DFT (r2SCAN) run on tetragonal Ca₂InSbN [P4/mmm] finished: bulk modulus K = 62 GPa
r2SCAN+rVV10 run on film of tetragonal TaTe₄(110) on cubic NaCl(110), fit 2 finished: shortest distance across the interface = 3.36 angstrom, interface dipole potential step ΔV = -0.0955 eV
DFT (r2SCAN) run on monoclinic CrCo₂Pt₄ [C2/m] finished: bulk modulus K = 212 GPa
r2SCAN+rVV10 run on orthorhombic NiSeCl [Pmmn] finished: volume dependence of the magnetic moment, ∂ln m/∂ln V = 0.69, bulk modulus −V(∂P/∂V) = 31.1 GPa
DFT (r2SCAN) run on monoclinic ScSe₂ [C2/m] finished: vibrational free energy F_vib at T = 50 K = 30 meV/atom, vibrational free energy F_vib at T = 100 K = 26 meV/atom, vibrational free energy F_vib at T = 200 K = 6 meV/atom, vibrational free energy F_vib at T = 298 K = -24 meV/atom, vibrational free energy F_vib at T = 600 K = -160 meV/atom, vibrational free energy F_vib at T = 1000 K = -400 meV/atom
PET-OMat-S+D3(BJ) (machine-learned potential) run on KInS2 [I-4m2] finished: atomic volume = 25.7 A^3/atom; vs experiment: KInS2 (C2/c): volume = 27.91 Å³/atom (diffraction)
r2SCAN+rVV10 run on SrIn2Se4 [I422] finished: conduction-band density-of-states effective mass = 0.49 m₀, effective density of states for electrons at room temperature = 8.5e+18 cm⁻³, spacing of the two lowest CBs = 1.39 eV, mh* = 0.86 m₀, DOS effective mass m*_DOS (holes) = 2.4 m₀, effective valence band density of states (300 K) = 9.1e+19 cm⁻³
DFT (r2SCAN) run on monoclinic Mg₂Ni₂Ge₃ [C2/m] finished: bulk modulus K = 101 GPa
DFT (PBEsol) run on monoclinic BaSrTa₄O₁₂ [P2/m] (remark: doubtful) finished: hole effective mass (harmonic mean over directions) = 1.718 m₀
DFT (r2SCAN) run on rhombohedral CuIn₂Ge₂N₅ [R3̄m] finished: density = 6.77 g cm⁻³, decomposition energy ΔEd (compound minus competing phases) = 192 meV/atom, E_coh per atom = 3.96 eV/atom, electronic density of states at the Fermi level N(EF) = 0.05 per eV per atom
derived from AMSET without the carriers' screening of phonons (r2SCAN's bands fitted to HSE06's, with spin-orbit coupling), and from the phonons' Boltzmann equation (r2SCAN+rVV10) run on Cd2ZnSe3 [Cmc21], temperature: 900, bands: hse06, carriers: electrons, doping: 19 finished: peak n-type ZT at 900 K with the lattice thermal conductivity scaled from 300 K = 0.308
DFT (r2SCAN) run on triclinic dipotassium dimolybdate [P1̄] finished: 1D u_rms(K) at 298 K = 0.154 angstrom, 1D u_rms(Mo) at 298 K = 0.108 angstrom, 1D u_rms(O) at 298 K = 0.140 angstrom